Calculated properties

formula; symmetry; case; theory; remark; result; expt.
ScIn(PO4)2; I-4m2; (100) surface, ending in 2 O over ScInP2O4; r2SCAN; -; surface energy per unit area 0.70 J/m2; -
tetragonal Bi2MgO6; No. 136; point defect V_O, site 4f at 0.3 0.3 0, in equilibrium with the phases into which the crystal would decompose; r2SCAN with HSE06 band edges; further charges may be stable; formation energy (charge +2, Fermi level at VBM) -1.02 eV; -
Ba4AgGa5Se12; P-4; -; r2SCAN+rVV10; -; "formation energy relative to the convex hull 3 meV per atom; cohesive energy (E_coh) 4.06 eV/atom; crystal density 5.30 g/cc"; -
monoclinic Ca3Co2O6; No. 15; (11-1) slab, 2 Ca termination above 2 O, from the bulk band edges; r2SCAN+U; -; surface ionisation energy 3.76 eV; -
monoclinic LaAlSe2; No. 6; -; r2SCAN; -; nearest-neighbor distance averaged over Se atoms 2.506 Å; -
cubic LaYInAl; No. 216; -; r2SCAN; -; "electron occupation of the 5s subshell per indium atom 1.2; normalized first moment of the occupied In 5s projected density of states about E_F -5.69 eV; electron occupation of the 5p subshell per indium atom 2.0; normalized first moment of the occupied In 5p projected density of states about E_F -1.91 eV; electron occupation of the 3p subshell per aluminum atom 2.0; normalized first moment of the occupied Al 3p projected density of states about E_F -1.76 eV"; -
trigonal Li4NiCuN2; No. 164; double counting: fixed, bands: r2scan, kelvin: 600; r2SCAN+DMFT at 600 K with a fixed double counting; -; magnetic-ion contribution to the states at the poorer edge of the DMFT gap (0 if there is no gap or a wide band sets it) 45 %; -
monoclinic Na4MgSi2Se6; No. 5; -; r2SCAN; -; "average QTAIM atomic volume of Na 9.8 Å^3; average QTAIM atomic volume of Mg 6.5 Å^3; average QTAIM atomic volume of Si 10.7 Å^3; average QTAIM atomic volume of Se 39.9 Å^3"; -
orthorhombic Pb2HfSe4; No. 55; -; r2SCAN+rVV10; -; V/N 27.8 Å³/atom; -
hexagonal HfCuGa; No. 189; -; HSE06; without LO-TO splitting; maximum zone-center phonon frequency (no LO-TO splitting) 234 cm-1; -
hexagonal Cu3Sn2; No. 187; -; r2SCAN; -; ΔH_f 0.13 eV/atom; -
tetragonal Ca5Pd2Au; No. 140; (101) slab, Ca termination above Ca and Pd and, on the other side, Ca termination above Pd; r2SCAN; -; "average surface formation energy 0.70 J/m2; mean surface stress (f_xx + f_yy)/2 (tension positive) 0.8 N/m"; -
Ni12ZnSn3; P4/mmm; -; r2SCAN with spin–orbit coupling; -; spin magnetization μ₀M 0.14 T; -
monoclinic Ca2P2O7; No. 12; -; r2SCAN; -; energy offset between the first and second valence bands 0.19 eV; -
tetragonal TbBi2O4Br; No. 123; -; r2SCAN; -; "V_zz(Bi) -22.8 ×10²¹ V/m²; EFG asymmetry parameter η at the Bi site 0.00; Bi quadrupolar coupling constant C_Q (absolute value) 232 MHz; highest NQR transition frequency for Bi 38.7 MHz; V_zz(O) 6.67 ×10²¹ V/m²; EFG asymmetry parameter η at the O site 0.90"; -
HoRu3B2; P6/mmm; -; r2SCAN; -; V/N 13.0 Å³/atom; volume 13.01 Å³/atom (diffraction)
MnZrF6; Fm-3m; on the lattice of MnTiF6; PET-OMat-S (machine-learned potential); without LO-TO splitting; maximum zone-center phonon frequency (no LO-TO splitting) 725 cm-1; -
orthorhombic KCu2H3; No. 63; -; r2SCAN shifted to the HSE06 gap; -; "n_a(589 nm) 2.28; refractive index at 589 nm for light polarized along b 1.98; n_c(589 nm) 2.64"; -
CsLi2Br2Cl; Cmcm; -; r2SCAN+rVV10; -; "effective mass of holes in the c direction 2.5 m0; b-axis hole effective mass 2.7 m0; hole effective mass along the a axis 14 m0"; -
rhombohedral LaCuO3; No. 167; (10-14) slab; r2SCAN+U; -; surface ionisation energy 6.02 eV; -
rutile GeO2; -; As_Ge–N_O center; HSE06; shallow levels aren't counted; lowest stable charge state 0 e; -
orthorhombic Sr2AlInBi4; No. 51; -; LDA; doubtful: it includes the strain energy of another functional's geometry; ΔH_f -0.41 eV/atom; -
tetragonal CaLa2Sc; No. 123; -; r2SCAN; -; "minimum La–Sc interatomic distance 3.43 Å; minimum Ca–La interatomic distance 3.81 Å"; -
trigonal GaGeAsS; No. 156; (0001) slab, S termination above Ga, from the bulk band edges; r2SCAN+rVV10; -; surface ionisation energy 5.00 eV; -
monoclinic Pd3Au2In4; No. 12; -; r2SCAN; -; "reflectance at 450 nm 56 %; reflectance at 550 nm 63 %; reflectance at 633 nm 68 %; reflectance at 650 nm 69 %"; -
C19H13NO; P-1; -; r2SCAN+rVV10; -; electron effective mass m* 27.00 m0; -
AuAs2; C2/c; -; r2SCAN; -; bulk modulus B_0 70 GPa; -
monoclinic Tb2CrN4; No. 11; -; HSE06; 4f levels left out; computed bandgap energy 2.20 eV; -
rhombohedral V4Mo; No. 166; -; r2SCAN; -; lowest zone-center optical phonon frequency (negative if imaginary) 211.7 cm-1; -
orthorhombic ScGaAl2N4; No. 65; at 16 GPa; PBEsol; -; "lowest zone-center optical phonon frequency (negative if imaginary) 204.3 cm-1; direction-averaged lattice contribution to the thermal conductivity at 300 K 28.52 W/mK; κ_l,avg (300 K, no isotope scattering) 28.77 W/mK"; -
Fm-3m Cu(100) on Pnma Ni2Si(100); -; -; r2SCAN+rVV10; -; "work of separation (WoS) 3.68 J/m2; closest atomic contact across the interface 2.32 Å; contact potential difference (CPD) 0.0427 eV"; -
orthorhombic PdPS; No. 60; -; r2SCAN+rVV10; -; "average on-site harmonic force constant for palladium 207 N/m; average on-site harmonic force constant for phosphorus 265 N/m; average on-site harmonic force constant for sulfur 181 N/m"; -